Computed values

formula  symmetry  case  functional  remark  result  observed
CsDy(C2O4)(SO4)·H2O  P21/c  -  r2SCAN+rVV10  -  principal EFG component Vzz at the Cs site -6.53 ×10²¹ V/m²; asymmetry parameter of the electric field gradient at Cs 0.55; Cs quadrupolar coupling constant CQ (absolute value) 0.542 MHz; highest pure quadrupole resonance frequency of cesium 0.112 MHz; principal EFG component Vzz at the S site -2.27 ×10²¹ V/m²; asymmetry parameter of the electric field gradient at S 0.34  -
amorphous In2O3  -  N on O's site  HSE06  this method failed its lab check; a learned potential made the glass  site-to-site standard deviation of the ε(0/-1) transition level relative to the valence band maximum 0.29 eV  -
YLiSeTe  R3m  -  PBEsol  -  formation energy from the elements -1.50 eV atom⁻¹  -
Ag2Mo2O7  P-1  S on O's site, site 2i at 0.14 0.75 0.84, in equilibrium with the phases into which the crystal would decompose  r2SCAN with HSE06 band edges  further charges may be stable  E_form at the VBM (q = +4) 3.38 eV; E_form at the VBM (q = +3) 3.62 eV; E_form at the VBM (q = +2) 3.98 eV; E_form at the VBM (q = +1) 4.65 eV; E_form at the VBM (q = 0) 5.50 eV  -
monoclinic Ga2S3  -  -  r2SCAN0  -  unit-cell parameter a 11.228 Å; lattice parameter b 6.445 Å; length of lattice vector c 7.038 Å; unit cell parameter beta 121.15 °  a = 11.127, b = 6.412, c = 7.038 Å (monoclinic alpha'-Ga2S3, 300 K, powder XRD, on the paper's own axes)
(100) AgMo3O14P2 surface  P21/m  Ag termination above O, from the bulk band edges  HSE06  -  surface EA 4.69 eV  -
non-crystalline 78SnO2-22In2O3 (mol%)  -  -  r2SCAN+rVV10  a learned potential made the glass  density (d) 6.604 g cm⁻³; elastic modulus 113 GPa; average cation coordination 5.83; mean nearest-neighbour bond distance 2.100 Å; ΔEf -1.75 eV atom⁻¹  -
Sr4GeO6  R-3c  -  HSE06  -  calculated energy band gap 4.50 eV  -
C4H8Li2O8  P-1  vacant C site, Wyckoff 2i, at 0.38 0.84 0.17 in direct coordinates  r2SCAN+rVV10 with HSE06 band edges  further charges may be stable  (2+/0) transition level above the valence band 1.66 eV; (2+/0) transition level below the conduction band 4.78 eV; (0/-) acceptor level above the valence band 4.97 eV; (0/-) acceptor level below the conduction band 1.48 eV; (-/2-) double acceptor level above the valence band 5.08 eV; (-/2-) double acceptor level below the conduction band 1.37 eV  -
NiTiF6  R-3  (01-12) surface  r2SCAN  -  surface ionization potential (IP) 8.08 eV  -
TiCaSiO5  C2/c  -  r2SCAN  -  single-crystal elastic constant C11 208 GPa; single-crystal elastic constant C12 80.6 GPa; single-crystal elastic constant C13 65.5 GPa; single-crystal elastic constant C22 331 GPa; single-crystal elastic constant C23 91.3 GPa; single-crystal elastic constant C33 257 GPa  -
CaMg15Si8  F-43m  element: Mg  r2SCAN  -  electric field gradient Vzz at the Mg site 0.30 10²¹ V/m²; asymmetry parameter of the electric field gradient at the magnesium site 0.40; quadrupole coupling of ²⁵Mg 1.42 MHz; frequency of ²⁵Mg's highest NQR line 0.41 MHz  -